First-principles data

Formula, Symmetry, System, Method, Remark, Result, measured
V₃In₂Sn₅, "Cmce, orthorhombic", -, r²SCAN, -, largest atomic moment 2.25 μB; magnetisation 0.00 T; size of the spin polarisation at Fermi level 0.00 %, -
Pd(O₂)F₂, "P-1, triclinic", -, r2SCAN+rVV10, -, elastic constant (C45) 5.3 GPa; elastic constant (C46) -2.9 GPa; elastic constant (C56) -3.2 GPa, -
CuCo(SO₄)₂, "P2₁/c, monoclinic", -, r2SCAN+U, -, net moment 0.00 μB/atom, -
Rb₆CdBr₈, "Fm-3m, cubic", -, r2SCAN+rVV10, -, nearest neighbours (Cd–Br) 2.82 Å; nearest neighbours (Rb–Br) 3.38 Å, -
CaIn₂S₄, "Cccm, orthorhombic", "Pm replacing Ca, at the allowed chemical potentials that minimize its formation energy", r2SCAN with HSE06 band edges, further charges may be stable, formation energy with Fermi level in mid gap -0.25 eV, -
BaSr2Al2MoO9, P-3m1, -, r2SCAN+D3(BJ)-ATM, -, mean electron mass 1.11 m_e, -
Cu₇AgAu₄, "C2/m, monoclinic", -, r²SCAN, -, permittivity at 633 nm (ε1) -12; permittivity at 633 nm (ε2) 10, -
α-V₂O₅, -, -, GW (G₀W₀@r2SCAN), -, calculated least direct gap 3.69 eV; quasiparticle weight at valence top 0.71; quasiparticle weight at conduction bottom 0.71, "smallest direct gap = 2.3 eV (powder, diffuse reflectance)"
BeZn2CdTe4, P-42m, -, r²SCAN, without LO-TO splitting, top optical phonon 398 cm-1, -
Sr₂CuGe₂O₇, "P-42₁m, tetragonal", -, r²SCAN, -, largest atomic moment 0.69 μB; magnetisation 0.00 T; lead of parallel spins over the best other order -1 meV per magnetic atom, -
B2CS, I-42d, -, r²SCAN, -, field gradient Vzz (B) -2.20 ×10²¹ V/m²; field gradient's asymmetry (B) 0.54; quadrupole coupling size (B) 2.16 MHz; highest NQR line (B) 1.13 MHz; field gradient Vzz (C) 0.26 ×10²¹ V/m²; field gradient's asymmetry (C) 0.00, -
Cd₃Se₂S, "Cc, monoclinic", self-trapped hole polaron, r2SCAN+rVV10, no self-trapped carrier was found, trapping energy 0.00 eV, -
orthorhombic V₂B₃ (010) grown on hexagonal WSe₂ (0001), -, -, r2SCAN+rVV10, -, shortest distance across 2.44 Å; interface dipole 0.226 eV, -
Cu3Au(111) on Ta2O5(111) (B-type pentoxide structure), -, -, r2SCAN+rVV10, this method failed a lab check: a work of adhesion's change between two substrates, work of separation 0.830 J/m²; work of adhesion (at most twice the metal's surface energy) 0.832 J/m²; contact angle 119 degrees, -
aluminate sodalite Ca₄Al₆O₁₂S, -, -, r²SCAN, -, electron density of states mass 0.45 m_e; effective density of conduction states at 300 K 7.5e+18 per cm³; distance to the next conduction band 1.84 eV; hole density of states mass 46 m_e; effective density of valence states at 300 K 7.9e+21 per cm³; distance to the next valence band 0.00 eV, -
K₂MnI₅, "I4mm, tetragonal", -, vdW-DF, doubtful: it includes the strain energy of another functional's geometry, energy of formation -1.29 eV/atom, -
non-crystalline Fe₀.₅₆Co₀.₂₅Zr₀.₀₅B₀.₁₄, -, -, r²SCAN, a learned potential made the glass, harmonic heat capacity (100 K) 0.230 J/(g K); harmonic heat capacity (150 K) 0.320 J/(g K); harmonic heat capacity (200 K) 0.372 J/(g K); harmonic heat capacity (250 K) 0.403 J/(g K); harmonic heat capacity (300 K) 0.423 J/(g K); harmonic heat capacity (400 K) 0.446 J/(g K), -
Ti₂ZnAl, "P4/mmm, tetragonal", -, r²SCAN, -, density 4.94 g/cm³; energy above competing phases 1 meV/atom; cohesive energy 3.96 eV/atom; states at Fermi level 0.45 per eV per atom, -
Rb2YScTe4, P2/m, "Mg on Sc's site, in the growth that favours it most", r2SCAN+rVV10 with HSE06 band edges, -, formation energy with Fermi level at valence band top (charge 0) 1.00 eV; formation energy with Fermi level at valence band top (charge -1) 1.04 eV, -
IrAl₃, "P6₃/mmc, hexagonal", -, r2SCAN + SOC, "The undoped crystal's own electrons and holes change the coefficient by 10 μV/K or more up to 10²¹ per cm³ at 300 K, up to 10²¹ at 600 K and up to 10²¹ at 900 K, and the second set's often at heavier doping and lower temperature too. Those values, of which some even have their sign reversed, hang on the overlap, and on giving electrons and holes the same relaxation time. HSE06 gives these bands no gap", undoped Seebeck coefficient (300 K) -4 μV/K; undoped Seebeck coefficient (600 K) -7 μV/K; undoped Seebeck coefficient (900 K) -7 μV/K, -
LaAlO₃, "Cmcm, orthorhombic", "Mg replacing Al, Wyck. 4c, x/a = 0, y/b = 0.41, z/c = 0.25", r2SCAN with HSE06 band edges, further charges may be stable, transition level above valence band (0/-1) 1.29 eV; transition level below conduction band (0/-1) 4.79 eV, -
GaAlNSb, "P2/m, monoclinic", -, GGA-PBEsol, doubtful, density of states within about 0.2 eV of the Fermi level 0.240 states/eV per atom, -
"body-centered tetragonal In (101) grown on α-Ti₂Se (010), lattice match 2", -, -, r2SCAN+rVV10, -, work of separation 1.96 J/m²; shortest distance across 2.86 Å; contact potential 0.158 eV, -
K2NpPuBr8, P-1, -, r2SCAN+U, -, volume 39.3 Å³/atom, -
SnSiSe₃, "P-31m, trigonal", -, r2SCAN+rVV10, -, calculated band gap 0.00 eV, -
La₅O₂NS₄, "C2/m, monoclinic", -, r²SCAN, -, field gradient Vzz (N) 0.94 ×10²¹ V/m²; field gradient's asymmetry (N) 0.97; quadrupole coupling size (N) 0.463 MHz; highest NQR line (N) 0.460 MHz, -
Cs₂AgAlSb₂, "Ibam, orthorhombic", -, r2SCAN + SOC, -, valence spin splitting 0.00 meV; valence spin splitting coefficient α 0.00 eV Å; conduction spin splitting 0.00 meV; conduction spin splitting coefficient α 0.00 eV Å, -
SrMgIn, "P4/nmm, tetragonal", -, r²SCAN, -, unscreened plasma energy of free electrons 3.83 eV; least unscreened plasma energy over polarisations 1.89 eV; lowest plasmon 10.22 eV; plasmonic quality −ε1/ε2 at 633 nm 0.43; sunlight absorbed by an opaque piece 42 %; daylight through a 10 nm film 28 %, -
Fr₂YbAgBr₆, "Fm-3m, cubic", -, r2SCAN+rVV10, -, net moment 0.00 μB/atom, -
YScAg2, P4/mmm, -, r²SCAN, -, bulk modulus 80 GPa, -
AlAsSSe₃, "P1, triclinic", -, HSE, -, energy of formation -0.42 eV/atom, -
PbMg₃TeSSe₂, "Cm, monoclinic", -, EV93, -, mean electronic relative permittivity 5.549; long-wavelength refractive index (mean over directions) 2.356, -